Calculated properties

Y3PdAl3Si2 (P-62m); r²SCAN; reflectance (450 nm) 51 %; reflectance (550 nm) 50 %; reflectance (633 nm) 51 %; reflectance (650 nm) 50 %
rhombohedral Li8HfO6 (#148); r2SCAN with spin–orbit coupling; valence split off energy 0.066 eV; valence spin splitting 0.00 meV; valence spin splitting coefficient α 0.00 eV Å; conduction spin splitting 0.00 meV; conduction spin splitting coefficient α 0.00 eV Å
monoclinic C18H20O8P2Pb (#5); r2SCAN+rVV10; calculated band gap 4.36 eV
zinc-blende GaAs (F-43m), O on As's site next to a vacancy of As; HSE (remark: the host may rearrange around O_As–v_As(0); O_As–v_As can rearrange into a lower defect; v_As can rearrange into a lower defect); binding energy (positive if they attract) (Fermi level at mid-gap) 0.92 eV; binding energy (positive if they attract) (between neutral defects) 1.56 eV
monoclinic HfTa2WC4 (#10); r²SCAN; energy of formation -0.63 eV/atom
orthorhombic Ta2VGe6 (#21); SevenNet-l3i5 (machine-learned potential); volume 15.9 Å³/atom
HfTi2Au6 (C2/m); r²SCAN; resistivity times mean free path along worst axis 29.2 ×10⁻¹⁶ Ω m²
rhombohedral CaS2O6 (#146), 2D sheet, 2 layers; HSE06+D3; calculated smallest direct gap 7.501 eV
TaSi2 on Si(110), with segregated In; r2SCAN with HSE06 band edges (remark: this method failed its lab check); electron barrier 0.49 eV; hole barrier 0.62 eV
cubic Ba6CeO8 (#225); r²SCAN; shear modulus 37 GPa; Young's modulus 96 GPa
monoclinic BiSb3Se6 (#11), at 300 K; r2SCAN+rVV10; frequency below which heat is carried (50%) 33 cm-1; frequency below which heat is carried (90%) 99 cm-1
monoclinic Tl3Al13S21 (#8); r²SCAN; energy above hull 0.0 meV/atom; cohesive energy 4.31 eV/atom; density 3.15 g/cm³; formation energy with spin-orbit coupling -1.186 eV/atom
bixbyite scandia, B(O); DD-RSH-CAM; emission width at 300 K (hole capture at charge +2) 0.65 eV
CaC2-type barium acetylide; r2SCAN+D4; energy of formation -0.07 eV/atom; vs lab value: formation enthalpy = -18 kcal/mol (298 K)
amorphous Bi0.28Ti0.07Te0.65O1.86; r2SCAN+rVV10 (remark: a learned potential made the glass); mean Born charge (Bi) 4.37 e; mean Born charge (O) -2.28 e; mean Born charge (Te) 4.08 e; mean Born charge (Ti) 5.08 e
amorphous SiBOxNy (Si:B = 84:16, O:N = 41:59); r2SCAN+rVV10 (remark: a learned potential made the glass); mean Born charge (B) 2.04 e; mean Born charge (N) -2.22 e; mean Born charge (O) -1.88 e; mean Born charge (Si) 3.29 e
trigonal Sr3Mn2MoO9 (#164); HSE; sizes of the largest moments within atomic spheres (Mn) 3.47 μB
tetragonal Sr2MgZn (#123), +3.38% shear strain between [100] and [001]; GGA-PBEsol; lowest optical phonon at the zone centre (negative if imaginary) 79.08 cm⁻¹
cubic CaMnCr4Se8 (#216), -1% uniaxial strain along [111]; PET-OMat-S (machine-learned potential); lowest optical phonon at the zone centre (negative if imaginary) 74.16 cm⁻¹
monoclinic zinc molybdate (ZnMoO4) (#13), +3% uniaxial strain along [001]; GGA-PBEsol (remark: without LO-TO splitting); top optical phonon 857 cm-1; vs lab value: unstrained ZnMoO4 (P2/c): highest zone-centre phonon = 878 cm⁻¹ (powder, FT-Raman)
orthorhombic Ti4TaV3Mn2 (#38), +1% uniaxial strain along [100]; GGA-PBEsol (remark: without LO-TO splitting); top optical phonon 310 cm-1
rhombohedral La2NiPt6B (#166); r²SCAN; elastic constant (C11) 242 GPa; elastic constant (C12) 116 GPa; elastic constant (C13) 128 GPa; elastic constant (C33) 187 GPa; elastic constant (C44) 53.9 GPa; elastic constant (C14) -23.3 GPa
(10-1)-oriented triclinic PbPt2O4 surface (#2), O-terminated, with O and 2 Pt beneath; r²SCAN; work function 6.17 eV
trigonal La3N2Se (#164); r²SCAN; daylight through a 10 nm film 82 %; width of hyperbolic range 0.54 eV; mean interband ε2 from 800 to 2500 nm 7.4
orthorhombic LaMnC2 (#38); r²SCAN; electrons per atom (filled shells, La 5d) 2.0; band centre from the Fermi level (filled shells, La 5d) -3.22 eV; electrons per atom (filled shells, La 4f) 0.2; band centre from the Fermi level (filled shells, La 4f) -2.12 eV; electrons per atom (filled shells, Mn 3d) 5.5; band centre from the Fermi level (filled shells, Mn 3d) -2.74 eV
rhombohedral Na2TlBiI6 (#146); r2SCAN+rVV10; mean Bader basin volume (Na) 10.2 Å³; mean Bader basin volume (Tl) 33.2 Å³; mean Bader basin volume (Bi) 24.8 Å³; mean Bader basin volume (I) 53.6 Å³
tetragonal Cs2AgCdF6 (#139); r²SCAN; energy above hull 24 meV/atom; cohesive energy 3.44 eV/atom; density 5.51 g/cm³
Hf2SbAs (R3m); r²SCAN; states at the Fermi level 0.065 per eV per atom
cubic TiRuTe (#216), temperature: 300, bands: hse06, carriers: holes, doping: 19; r2SCAN's bands fitted to HSE06's (with spin-orbit coupling); band gap of the bands used, in HSE06 with spin-orbit coupling 1.60 eV
(010)-oriented orthorhombic perovskite calcium iridate surface; r²SCAN; surface energy 1.42 J/m2
tetragonal Dy2Pd2In (#127); r²SCAN; bulk modulus 95 GPa
orthorhombic Y2TiO5, O(i); HSE; transition level above valence band (+1/0) 0.01 eV; transition level below conduction band (+1/0) 5.17 eV; transition level above valence band (0/-2) 2.63 eV; transition level below conduction band (0/-2) 2.55 eV